First-principles data

When triclinic C12H11Br2HgN9O (space group P-1, triclinic) is calculated with r2SCAN+rVV10, the calculated least direct gap with spin-orbit coupling is 3.26 eV.
We ran r2SCAN on orthorhombic Ni4B3 (at 300 K) and found that its frequency below which heat is carried (50%) is 84 cm-1 and its frequency below which heat is carried (90%) is 181 cm-1.
We ran r2SCAN on tetragonal Mn2RhPt (space group I4/mmm, tetragonal) and found that its mean Bader basin volume (Mn) is 10.4 Å³, its mean Bader basin volume (Rh) is 16.6 Å³ and its mean Bader basin volume (Pt) is 19.3 Å³.
When AgNi2S3 (space group P-3m1) is calculated with r2SCAN, the field gradient Vzz (Ag) is -2.99 ×10²¹ V/m², the field gradient's asymmetry (Ag) is 0.00, the field gradient Vzz (S) is -4.44 ×10²¹ V/m², the field gradient's asymmetry (S) is 0.83, the quadrupole coupling size (S) is 7.45 MHz and the highest NQR line (S) is 4.13 MHz.
We ran HSE06 on monoclinic Na2LiInF6 (space group P2_1/c, monoclinic) and found that its calculated band gap is 7.68 eV.
We ran r2SCAN on tetragonal Ru4InSn6 (space group I-42m, tetragonal) and found that its electrons per atom (filled shells, Ru 4d) is 7.6, its band centre from the Fermi level (filled shells, Ru 4d) is -2.00 eV, its electrons per atom (filled shells, In 5s) is 1.2, its band centre from the Fermi level (filled shells, In 5s) is -5.03 eV, its electrons per atom (filled shells, In 5p) is 1.8 and its band centre from the Fermi level (filled shells, In 5p) is -3.33 eV.
When Sc2SbTe (space group P63/mmc) is calculated with G₀W₀@r2SCAN, the lifetime of electrons at 2 eV by G0W0 is 2.1 fs, the inelastic mean free path of electrons at 2 eV by G0W0 is 0.4 nm, the inelastic mean free path of electrons at 5 eV by G0W0 is 0.7 nm, the lifetime of holes at 2 eV by G0W0 is 10.8 fs and the inelastic mean free path of holes at 2 eV by G0W0 is 3.9 nm.
When tetragonal GaPSe4 (space group I-4, tetragonal) is calculated with r2SCAN+rVV10, the rms displacement along one axis at 298 K (Ga) is 0.111 Å, the rms displacement along one axis at 298 K (P) is 0.102 Å and the rms displacement along one axis at 298 K (Se) is 0.121 Å.
When tin at the indium position in orthorhombic ordered In0.5Ga0.5N (space group Pmc2_1, orthorhombic) (in equilibrium with the phases into which the crystal would decompose) is calculated with r2SCAN with HSE06 band edges (remark: further charges may be stable), the formation energy with Fermi level at valence band top (charge +1) is -1.35 eV and the formation energy with Fermi level at valence band top (charge 0) is 0.23 eV.
We ran r2SCAN+rVV10 on monoclinic TlSbBr4 (space group C2/c, monoclinic) and found that its electrons per atom (filled shells, Br 4p) is 5.3 and its band centre from the valence band top (filled shells, Br 4p) is -1.78 eV.
We ran r2SCAN on Ba2HfS4 (space group I4/mmm) (-2.25% biaxial strain in the (001) plane) and found that its strain normal to the (001) plane is 1.234 %.
When hexagonal Y3In (space group P6_3/mmc, hexagonal) is calculated with r2SCAN, the nearest neighbours (Y–Y) is 3.36 Å and the nearest neighbours (Y–In) is 3.42 Å.
We ran r2SCAN+rVV10 on PoS (space group P1) and found that its exfoliation energy is 23.0 meV/Å², its exfoliation energy is 168 meV/atom, its layer step in vacuum level is 0.73 eV and its layer thickness between outermost nuclei is 1.95 Å.
When C12H14CuN4O5 (space group C2) is calculated with r2SCAN+rVV10, the volume is 9.1 Å³/atom. In the lab, it shows a volume of 9.43 Å³/atom (293 K, diffraction).
When InGa2Sn2 (space group I4/mmm) is calculated with r2SCAN, the electrons per atom (filled shells, In 5s) is 1.7, the band centre from the Fermi level (filled shells, In 5s) is -4.04 eV, the electrons per atom (filled shells, In 5p) is 1.1, the band centre from the Fermi level (filled shells, In 5p) is -3.69 eV, the electrons per atom (filled shells, Ga 4s) is 1.2 and the band centre from the Fermi level (filled shells, Ga 4s) is -6.43 eV.
We ran LDA on B3 MgSe and found that its static dielectric constant is 7.1.
When the (001) facet of orthorhombic Sb2O3 (space group Pccn, orthorhombic) (5.4 Å film) is calculated with PBEsol, the surface ionization energy is 6.05 eV.
When Ta3Fe2Si (space group P-3m1) is calculated with r2SCAN, the largest atomic moment is 2.21 μB, the magnetisation is 0.00 T, the size of the spin polarisation at Fermi level is 0.00 % and the lead of parallel spins over the best other order is -22 meV per magnetic atom.
We ran r2SCAN on Sc2TiAl (space group Cmcm) (remark: the magnetic order is undecided) and found that its largest atomic moment is 1.31 μB, its magnetisation is 0.36 T, its size of the spin polarisation at Fermi level is 23 % and its lead of parallel spins over the best other order is 1 meV per magnetic atom.
We ran r2SCAN on cubic Ba2YbSbO6 (space group Fm-3m, cubic) (at 600 K) and found that its median free path (heat carriers) is 8.6 nm, its median speed (heat carriers) is 2.9 km/s and its median lifetime (heat carriers) is 3.6 ps.
We ran r2SCAN on rhombohedral Hf2TiN2 (space group R3m, rhombohedral) (on the lattice of Hf2ZrN2) and found that its density of states within about 0.2 eV of the Fermi level is 0.617 states/eV per atom, its Drude plasma energy (mean over directions) is 2.534 eV, its Drude plasma energy (in the basal plane) is 2.491 eV, its Drude plasma energy (along c) is 2.617 eV, its resistivity times mean free path, ρλ (mean over directions) is 23.15 10⁻¹⁶ Ω m² and its resistivity times mean free path, ρλ (in the basal plane) is 24.26 10⁻¹⁶ Ω m².
We ran HSE06+BSE on monoclinic LiN3 (space group C2/m, monoclinic) and found that its binding energy of the lowest direct exciton is 2.729 eV.
When NiMn4O8 (space group C2/m) is calculated with r2SCAN+U, the rms displacement at 298 K (Ni, a) is 0.066 Å, the rms displacement at 298 K (Ni, b) is 0.073 Å, the rms displacement at 298 K (Ni, c) is 0.074 Å, the rms displacement at 298 K (Mn, a) is 0.086 Å, the rms displacement at 298 K (Mn, b) is 0.053 Å and the rms displacement at 298 K (Mn, c) is 0.068 Å.
When orthorhombic Rh3Zn (space group Cmmm, orthorhombic) is calculated with r2SCAN, the absorption of a small sphere in water (400 to 700 nm) is 12 μm²/μm³ and the absorption of a small sphere in water (700 to 1350 nm) is 2.0 μm²/μm³.
When monoclinic NaDyNiWO6 (space group P2_1, monoclinic) is calculated with r2SCAN+U, the elastic constant (C46) is -0.5 GPa.
We ran r2SCAN on the (110) facet of orthorhombic CePdIn4 (space group Cmcm, orthorhombic) and found that its work function is 3.63 eV.
When monoclinic KAs2 (space group C2/m, monoclinic) is calculated with r2SCAN+rVV10 shifted to the HSE06 gap, the calculated onset above band gap is 0.56 eV, the onset of direct absorption at 10 per μm is 2.33 eV, the direct absorption at 589 nm is 5.7 per μm and the efficiency of an ideal solar cell 0.5 μm thick by direct absorption is 22.5 %.
We ran r2SCAN shifted to the HSE06 gap on monoclinic Sr2VO3(PO4) (space group Cm, monoclinic) and found that its refractive index at long wavelengths is 1.74, its electronic permittivity is 3.03, its refractive index at 589 nm is 1.77, its birefringence at long wavelengths is 0.043, its birefringence at 589 nm is 0.043 and its Abbe number is 34.
We ran TPSS on Ta4Rh3 (space group P6/mmm) and found that its formation energy is -0.37 eV/atom.
We ran r2SCAN on hexagonal ordered ZrZnGa0.5Al0.5 (space group P-6m2, hexagonal) and found that its plasma frequency is 3.96 eV, its rms Fermi velocity is 5.43 ×10⁵ m/s, its resistivity times mean free path is 17.9 ×10⁻¹⁶ Ω m², its lowest plasma frequency is 2.91 eV, its highest plasma frequency is 5.49 eV and its resistivity times mean free path along best axis is 10.3 ×10⁻¹⁶ Ω m².
We ran HSE06 on C8H8Cl2CoN2S2 (space group C2/c) and found that its calculated least direct gap is 2.95 eV.
We ran TASK on monoclinic LaAlSeS (space group Pm, monoclinic) and found that its calculated band gap is 0.95 eV.